Within r²SCAN+rVV10, tetragonal SrAs2 (I4/mmm) is found to have a formation energy per atom of -0.73 eV atom⁻¹.

Within r²SCAN, Na3Sr3GaP4 (P63mc) is found to have a theoretical lowest direct bandgap of 1.08 eV.

fcc Ir (Fm-3m) (at 5 GPa) was studied in GGA-PBEsol, where its length of lattice vector a equals 3.814 Å, its mass per unit volume equals 23.01 g/cm3, its average nearest-neighbor distance equals 2.697 Å, its shortest bond length from Ir to its first coordination sphere equals 2.697 Å, its longest Ir bond length in the first coordination shell equals 2.697 Å and its ΔV/V_0 equals -1.243 %. Experiment gives Ir (Fm-3m) at ambient pressure a = 3.83 Å. Experiment gives Ir (fcc, Fm-3m) at ambient pressure a density of 22.42 g/cm³ (293 K).

A15 Nb3Ga (fixed Nb3Sn cell) was studied in GGA-PBE, where its theoretical band gap equals 0.00 eV. Measurements on unstrained Nb3Ga (Pm-3n) find a band gap of 0 eV (a metal, no gap).

rhombohedral Pt2Te3 (R-3m) was studied in GGA-PBE, where its magnetic moment equals 0.00 μB/atom.

monoclinic CuInO(AsO4) (C2/c) was studied in r²SCAN, where its theoretical band gap equals 1.68 eV.

β-HfNBr (R-3m) was studied in r²SCAN+D4, where its theoretical band gap equals 2.16 eV.

tetragonal La2PtSe4 (I-42d) was studied in GGA-PBEsol, where its formation energy per atom equals -1.26 eV atom⁻¹.

Within r²SCAN, hexagonal Sr3Mg3CuTl2 (P-62m) is found to have a mass per unit volume of 5.09 g/cm3, a formation energy with respect to competing phases of 62 meV/atom, an atomization energy per atom of 2.31 eV atom⁻¹ and a total density of states (TDOS) at E_F of 0.65 per eV per atom.

Within GGA-PBEsol, antifluorite Rb2S (Fm-3m) (at 6 GPa) is found to have a lowest optical-branch frequency at the BZ center (negative for an imaginary mode) of 110.2 cm⁻¹, an average lattice thermal conductivity at 300 K of 3.717 W m-1 K-1 and an average lattice thermal conductivity of the isotopically pure crystal at 300 K of 3.747 W m-1 K-1.

Within HSE, Na3HO (R3c) is found to have a theoretical lowest direct bandgap of 3.90 eV.

Within r²SCAN+rVV10, tetragonal B2SO6 (I-42d) is found to have a mass per unit volume of 2.87 g/cm3, a formation energy with respect to competing phases of 34 meV/atom and an atomization energy per atom of 5.61 eV atom⁻¹.

rock-salt TiO was studied in r²SCAN, where its mass per unit volume equals 5.36 g/cm3, its formation energy with respect to competing phases equals 293 meV/atom, its atomization energy per atom equals 6.27 eV atom⁻¹ and its total density of states (TDOS) at E_F equals 0.53 per eV per atom. In experiments on it, the density is 4.95 g/cm³ (cubic, 298 K) and the cohesive energy is 6.42 eV per atom (cubic, atomization enthalpy at 298 K, thermochemical cycle).

monoclinic LiNiNbO4 (C2/m) was studied in r²SCAN+U, where its largest local moment equals 1.68 μB, its magnetization equals 0.00 T and its energy gain of the FM state over the most stable alternative spin configuration equals -12.3 meV per magnetic atom.

Within GGA-PBE, YPd3Pt2 (P6/mmm) is found to have a mass per unit volume of 12.12 g/cm3, a formation energy with respect to competing phases of 64 meV/atom, an atomization energy per atom of 4.97 eV atom⁻¹ and a total density of states (TDOS) at E_F of 0.86 per eV per atom.

Within GGA-PBEsol, defect chalcopyrite HgGa2S4 (I-4) is found to have a bulk modulus B_0 of 41 GPa. Experimentally, it has a bulk modulus of 48.1 GPa (defect chalcopyrite, powder, high-pressure experiment).

monoclinic Sr(OH)2·H2O (Cm) was studied in r²SCAN+rVV10, where its mass per unit volume equals 2.84 g/cm3, its formation energy with respect to competing phases equals 31 meV/atom and its atomization energy per atom equals 4.13 eV atom⁻¹.

Within GGA-PBE, SnSiO3 (Pm-3m) is found to have a bulk modulus B_0 of 203 GPa.

Within r²SCAN+U, tetragonal Li4FeO5 (I4/m) is found to have a mass per unit volume of 3.29 g/cm3, a formation energy with respect to competing phases of 113 meV/atom and a total density of states (TDOS) at E_F of 0.27 per eV per atom.

Within PBEsol+U+V, rhombohedral Ni3MnFe2O8 (R-3m) (element: Ni) is found to have an average Hubbard interaction ⟨U⟩ by the linear-response (LR) method of 8.19 eV, a mean linear-response V (metal–ligand) of 0.92 eV and a d-orbital contribution to the valence band maximum from PBEsol+U+V of 18 %.

hexagonal Ti (P6/mmm) (-1.5% (0001) biaxial strain, out-of-plane dimension fixed) was studied in MEAM (force field), where its strain-induced change in total energy equals 6.968 meV/atom and its average in-plane stress (σ_xx + σ_yy)/2 (tensile > 0) equals -4.344 GPa.

rhombohedral Y2MgB6 (R-3m) was studied in GGA-PBEsol, where its atomic volume equals 11.1 Å^3/atom.

hexagonal LaPd3Al2 (P6/mmm) was studied in r²SCAN, where its mass per unit volume equals 7.75 g/cm3, its formation energy with respect to competing phases equals 11 meV/atom, its atomization energy per atom equals 4.80 eV atom⁻¹ and its total density of states (TDOS) at E_F equals 0.50 per eV per atom.

T2-MgAl2C2 (P-3m1) was studied in SCAN, where its directional harmonic mean hole mass ⟨1/m_h*⟩⁻¹ equals 0.597 m₀.

Within optB88-vdW, Ba2N (R-3m) (+1% biaxial strain in the (0001) plane) is found to have a lowest optical-branch frequency at the BZ center (negative for an imaginary mode) of 65.41 cm⁻¹.

hexagonal CsYS2 (P63/mmc) was studied in r²SCAN+rVV10, where its formation energy per atom equals -2.18 eV atom⁻¹.

Within r²SCAN+rVV10, tetragonal Sr2Bi (I4/mmm) is found to have a localised surface plasmon Q factor (−ε_1/ε_2) for 555 nm light of 0.00, a R(555 nm) of 36 %, a T_vis (daylight, 10 nm thick film) of 44 % and a reflectance contrast between polarisations at 555 nm of 1 points.

Zr2TaNbN4 (P-6m2) was studied in GGA-PBEsol, where its lowest optical-branch frequency at the BZ center (negative for an imaginary mode) equals 97.52 cm⁻¹, its ab-plane electron-phonon resistivity at 300 K equals 31.48 μΩ·cm, its phonon-limited resistivity along the c axis at 300 K equals 16.77 μΩ·cm, its dimensionless electron–phonon coupling λ_el-ph equals 0.427 and its conduction-electron mean free path at 300 K equals 6.043 nm.

SrCaS2 (R-3m) was studied in SCAN, where its formation energy per atom equals -2.48 eV atom⁻¹.

orthorhombic TaRuSi (Pnma) was studied in r²SCAN, where its mass per unit volume equals 11.76 g/cm3, its formation energy with respect to competing phases equals -73 meV/atom, its atomization energy per atom equals 7.02 eV atom⁻¹ and its total density of states (TDOS) at E_F equals 0.63 per eV per atom.

monoclinic KBaGeSi3 (P21) (nonmagnetic calculation) was studied in r²SCAN, where its formation energy per atom equals -0.20 eV atom⁻¹.

The (10-10) surface plane of trigonal Pd2ZnAl2 (P-3m1) was studied in r²SCAN, where its specific surface energy equals 1.36 J/m2.